Computed values

formula	space group	case	experimental value	theory	remark	result
ZrCo8Zn3	P3m1	-	-	r²SCAN	-	zz component of the Zr electric-field-gradient tensor in its principal axis system -2.07 ×10²¹ V/m²; asymmetry parameter η of the Zr EFG tensor 0.00; abs(C_Q) for Zr 8.81 MHz; highest-frequency Zr NQR line 2.64 MHz
Ag5GaTe6	C2/m	-	-	r²SCAN+rVV10	-	Ag 4d orbital occupancy per atom 9.8; Ag 4d-band center vs. E_F (occupied states) -4.54 eV; Ga 4s orbital occupancy per atom 1.3; Ga 4s-band center vs. E_F (occupied states) -6.41 eV; Ga 4p orbital occupancy per atom 1.9; Te 5s orbital occupancy per atom 1.8
Pb4GeSn3	Cmm2	+2.4% uniaxial strain along [001]	-	r²SCAN	-	calculated E_g 0.00 eV
MoCoNi4	C2/m	-	-	r²SCAN + spin-orbit coupling	-	Mo orbital moment for magnetization along the b axis -0.003 μB; Co orbital moment for magnetization along the b axis 0.064 μB
CaPdUSe3	P21/m	-	-	r²SCAN	-	minimum Pd–Se interatomic distance 2.53 Å; minimum U–Se interatomic distance 2.80 Å; minimum Ca–Pd interatomic distance 3.03 Å
Ir2In2B	Immm	at 4.5 GPa	-	PBEsol	-	lowest zone-centre optic mode frequency (negative when imaginary) 78.06 1/cm
MgCrO2	P4/mmm	-	-	MACE-MPA-0 (machine-learned potential)	not the ground state	lowest zone-centre optic mode frequency (negative when imaginary) 177.4 1/cm
WSTe on Mo0.5W0.5Te2	-	-	-	r²SCAN+rVV10 with HSE06 band edges	-	conduction-band offset (WSTe minus Mo0.5W0.5Te2) 0.623 eV
Zr6PtP2	P-62m	-	-	r²SCAN	metallic, and in good metals electrons carry most of the heat	B/G 1.93; longitudinal speed of sound 5.55 km s⁻¹; speed of sound (transverse waves) 3.07 km s⁻¹; Debye-averaged speed of sound 3.43 km s⁻¹; θ_Debye 379 K; minimum lattice thermal conductivity κ_min 0.90 W/mK
LiTl3V2Cl9	C2/m	-	-	HSE06	-	size of the largest magnetic moment inside any vanadium atomic sphere 2.37 μB
CdIn2SnAs4	I-42m	-	-	HSE06 + spin-orbit coupling	-	undoped Seebeck coefficient at 300 K -429 μV K⁻¹; undoped Seebeck coefficient at 600 K -210 μV K⁻¹; undoped Seebeck coefficient at 900 K -141 μV K⁻¹
CaPd2Al3	P6/mmm	-	-	r²SCAN	-	DOS at the Fermi level 0.34 per eV per atom
Ni3GeN	Cmcm	-	-	PBEsol	-	total magnetic moment per atom 0.00 μ_B/atom
TiRh3Ge2	P63/mmc	-	-	r²SCAN	-	plasma energy ħω_p 3.25 eV; rms electron group velocity at E_F 3.74 ×10⁵ m/s; figure of merit ρ_0λ 19.2 ×10⁻¹⁶ Ω m²; minimum plasma frequency 1.93 eV; maximum Drude plasma frequency 3.74 eV; electrical resistivity times electron mean free path (ρ·λ) for transport along the best axis 15.1 ×10⁻¹⁶ Ω m²
Mo(110) bonded to MgF2(101)	-	-	-	r²SCAN+rVV10	this method failed a lab check: a work of adhesion's change between two substrates	ideal work of separation 0.820 J/m2; effective work of adhesion min(W_sep, 2γ_metal) 0.822 J/m2; Young–Dupré contact angle 139 deg
Ba2AlGa3Se8	Pm	-	-	HSE06	-	calculated E_g 3.07 eV
Y3Te2(001) slab	Pnma	-	-	r²SCAN	-	E_vac − E_F 3.09 eV
K3LiU2S6	C2/m	-	-	r²SCAN+rVV10	-	S 3p-band center vs. E_F (occupied states) -3.12 eV
AuBe	P213	-	volume = 12.71 Å³/atom (diffraction)	HSE06	-	mean atomic volume 12.8 Å3/atom
Nb2TaW6	C2/m	-	-	PBEsol	-	K_0 277 GPa
amorphous O60La20Al20	-	copper at an interstitial site (Cu_{i}), mean over sites	-	HSE06	this method missed its lab check; a learned potential made the glass	E_t − E_V, vertical transition 0 → +1 2.38 eV; vertical charge transition level below the CBM, charge 0 to +1 2.89 eV; E_t − E_V, vertical transition 0 → -1 5.03 eV; vertical charge transition level below the CBM, charge 0 to -1 0.25 eV; E_t − E_V, vertical transition -1 → 0 2.04 eV; vertical charge transition level below the CBM, charge -1 to 0 3.23 eV
Ia-3 Y2O3(110) covered by Fm-3m HfB12(110)	-	-	-	r²SCAN+rVV10	this method failed a lab check: work of separation	ideal work of separation 2.65 J/m2
Sc2CoAgC	P4/mmm	-	-	r²SCAN	-	plasma energy ħω_p 2.91 eV; rms electron group velocity at E_F 3.80 ×10⁵ m/s; figure of merit ρ_0λ 24.1 ×10⁻¹⁶ Ω m²; minimum plasma frequency 2.83 eV; maximum Drude plasma frequency 2.94 eV; electrical resistivity times electron mean free path (ρ·λ) for transport along the best axis 24.0 ×10⁻¹⁶ Ω m²
TiNbRuAl5	P4/mmm	-	-	r²SCAN	-	density 5.110 g/cm3; average distance from each atom to its closest neighbor 2.696 Å; lattice constant a 3.813 Å; c-axis length 8.421 Å; avg. NN distance at the Ru site (12 neighbors) 2.757 Å